## PbHfO3 (Pbam)
revPBE results
rigidity modulus μ of the isotropic aggregate: 65.8 GPa
Young's modulus (isotropic average): 163 GPa
isotropic Poisson's ratio: 0.239
elastic modulus C11: 154 GPa
elastic modulus C12: 57.5 GPa
elastic modulus C13: 47.5 GPa

## monoclinic GeO2 (germanium(IV) oxide) (C2/m, No. 12)
r²SCAN results
atomic volume: 9.8 Å3/atom
expt.: GeO2 (P42/mnm): volume = 9.23 Å³/atom (diffraction)